{"compound": "2Ha-Se₂Ta", "method": "optB86b-vdW", "theoretical density [g/cm3]": 8.60, "energy relative to competing phases [meV per atom]": -57, "electronic density of states at the Fermi level N(E_F) [per eV per atom]": 0.86, "measured": "density = 8.66 g/cm³ (2H)"}
{"compound": "anatase O₂Ti", "space_group": "I4₁/amd", "system": "+1.5% biaxial strain in the (110) plane", "method": "Buckingham (force field)", "strain energy per atom [meV per atom]": 3.147, "average in-plane stress (tensile positive) [GPa]": 2.935}
{"compound": "Bi2Mn2Te5", "space_group": "P-3m1", "method": "DFT-HSE06", "calculated minimum direct band gap [eV]": 1.43}
{"compound": "CuGePS", "space_group": "Pca2₁", "method": "DFT-r2SCAN", "cell volume per atom [A^3/atom]": 18.7}
{"compound": "Sr2Mn2CuP2N", "space_group": "Immm", "method": "DFT-r2SCAN", "largest atom-resolved magnetic moment [μB]": 3.55, "net magnetization [T]": 0.00, "min(E_non-FM) − E_FM [meV per magnetic atom]": -500.6}
{"compound": "SrCaPb₂Te₄ (strontium calcium lead telluride)", "space_group": "P4/mmm", "method": "DFT-r2SCAN", "magnetization M [μB per atom]": 0.00}
{"compound": "K₃AgBr₄ (potassium silver bromide)", "space_group": "Pm3̄m", "method": "DFT-PBEsol", "average high-frequency dielectric constant": 3.464, "static refractive index n(0) averaged over directions": 1.861, "optical birefringence (extraordinary minus ordinary)": 0.000}
{"compound": "AlBN2", "space_group": "P-4m2", "system": "+2% biaxial strain in the (110) plane, other dimensions held", "method": "DFT-PBEsol", "hole eff. mass (directional harmonic avg.) [m₀]": 0.676, "strain energy per atom [meV per atom]": 12.07, "average in-plane stress (tensile positive) [GPa]": 11.65}
{"compound": "ScCu₂Si₂ (scandium copper silicide)", "space_group": "I4/mmm", "method": "PBEsol, quasi-harmonic to first order", "orientationally averaged linear TEC α at T = 300 K (GGA-PBEsol) [10⁻⁶/K]": 11.4, "mean linear CTE (300–1000 K, PBEsol) [10⁻⁶/K]": 12.4, "mode-averaged Grüneisen parameter at 300 K calculated with the PBEsol functional": 1.72}
{"compound": "ClHg₃S₄Sb", "space_group": "P6₃mc", "method": "DFT-r2SCAN", "dn_avg/dP [10⁻³ per GPa]": 81.18, "highest photoelastic stress coefficient [per TPa]": 41.01, "largest longitudinal-mode acousto-optic figure of merit [10⁻¹⁵ s³/kg]": 729.72, "largest Brillouin scattering figure of merit n⁷p²/ρv [10⁻⁹ m² s/kg]": 2543.3}
{"compound": "intermetallic MgGdGa", "space_group": "P6̄2m", "method": "DFT-PBEsol", "calculated band gap E_g [eV]": 0.00}
{"compound": "Ba₂CuRuO₆ (barium copper ruthenium oxide)", "space_group": "I4/mmm", "method": "DFT-r2SCAN", "enthalpy of formation [eV/atom]": -1.86}
{"compound": "LiAuCr2O4", "space_group": "Cm", "method": "r2SCAN+U", "largest atom-resolved magnetic moment [μB]": 2.41, "net magnetization [T]": 0.00, "min(E_non-FM) − E_FM [meV per magnetic atom]": -21}
{"compound": "hcp Sc", "space_group": "P6₃/mmc", "method": "DFT-PBEsol", "density of states N(E) averaged over approximately E_F ± 0.2 eV [states/eV per atom]": 1.937, "mean magnitude of the group velocity on the Fermi surface [10⁵ m/s]": 2.360, "shear modulus (VRH average) [GPa]": 34.40, "aggregate Young's modulus Y (VRH) [GPa]": 85.98, "stiffness matrix element C11 [GPa]": 106.8, "stiffness matrix element C12 [GPa]": 39.11, "measured": "shear modulus = 29.1 GPa (α, close-packed hexagonal, 300 K), Young's modulus = 74.4 GPa (α, 300 K), C11 = 99.3 GPa (single crystal), C12 = 39.7 GPa (hexagonal, single crystal, 298 K)"}
{"compound": "SrCaZnBiAs", "space_group": "Cmc21", "method": "DFT-r2SCAN", "calculated minimum direct band gap [eV]": 0.32}
{"compound": "CCoMnSiSm", "space_group": "C2/m", "method": "DFT-r2SCAN", "bulk modulus K [GPa]": 131}
{"compound": "intermetallic Mg₃CdAg₄", "space_group": "Im3̄m", "method": "DFT (LDA)", "density of states N(E) averaged over approximately E_F ± 0.4 eV [states/eV per atom]": 0.269}
{"compound": "TlRaLaCuO5", "space_group": "P21", "method": "DFT-r2SCAN", "calculated band gap E_g [eV]": 0.65}
{"compound": "B₂C₂Ce", "space_group": "P4/mbm", "method": "DFT-PBE", "calculated band gap E_g [eV]": 0.00}
{"compound": "ClOSc", "space_group": "R3̄m", "method": "DFT-r2SCAN", "cell volume per atom [A^3/atom]": 16.9}
{"compound": "K₂Ga₂Al₃F₁₃ (potassium gallium aluminum fluoride)", "space_group": "C2/m", "method": "DFT-HSE06", "calculated minimum direct band gap [eV]": 3.49}
{"compound": "Mn₂VO₄ (manganese vanadium oxide)", "space_group": "I4₁/amd", "method": "r2SCAN+U", "remark": "the magnetic order is undecided", "largest atom-resolved magnetic moment [μB]": 4.19, "net magnetization [T]": 0.15, "min(E_non-FM) − E_FM [meV per magnetic atom]": -18}
{"compound": "CaRe₂O₈ (calcium rhenium oxide)", "space_group": "P3̄m1", "method": "DFT-r2SCAN", "static ε_r": 4.3}
{"compound": "intermetallic MnIrPt", "space_group": "I4mm", "method": "DFT-r2SCAN", "enthalpy of formation [eV/atom]": -0.35}
{"compound": "zinc-blende ZnS", "space_group": "F-43m", "method": "rev-vdW-DF2", "conduction-band effective mass [m₀]": 0.16, "measured": "electron mass = 0.34 m_e (cubic)"}
{"compound": "rutile O₂Sn", "system": "+1.5% biaxial strain in the (001) plane", "method": "PW91+SOC", "calculated minimum direct band gap [eV]": 0.838, "measured": "unstrained O2Sn (P42/mnm): band gap = 3.6 eV (bulk)"}
{"compound": "BaCa₃S₄ (barium calcium sulfide)", "space_group": "Pm3̄m", "method": "DFT-PBE", "enthalpy of formation [eV/atom]": -2.05}
{"compound": "Ca₂O₆SbY", "space_group": "R3", "method": "r2SCANh", "enthalpy of formation [eV/atom]": -2.93}
{"compound": "antifluorite Na₂Te", "system": "+1.6% uniaxial strain along [110], other dimensions held", "method": "rev-vdW-DF2", "strain energy per atom [meV per atom]": 0.462, "σ_uniaxial (tensile > 0) [GPa]": 0.567}
{"compound": "Nb₅Co₃B₁₀ (niobium cobalt boride)", "space_group": "C2/m", "system": "pH: 7", "method": "a Pourbaix diagram (r2SCAN, with tabulated energies of ions and oxides)", "energy above the Pourbaix hull at pH = 7 and E = 1.23 V [eV/atom]": 6.05, "dissolved plus gaseous atom fraction on an O- and H-free basis (pH = 7, E = 1.23 V) [%]": 56, "volume of oxygen-bearing solid decomposition products relative to the original volume at 1.23 V and pH 7": 1.8}
{"compound": "AgTe (silver telluride)", "space_group": "Pbca", "method": "DFT-PBE", "cell volume per atom [A^3/atom]": 28.2, "measured": "AgTe (Pnma): volume = 25.74 Å³/atom (diffraction)"}
{"compound": "LiTi₃P₄ (lithium titanium phosphide)", "space_group": "R3̄m", "method": "anisotropic Eliashberg theory in PBEsol", "anisotropic Eliashberg T_c [K]": 2.4}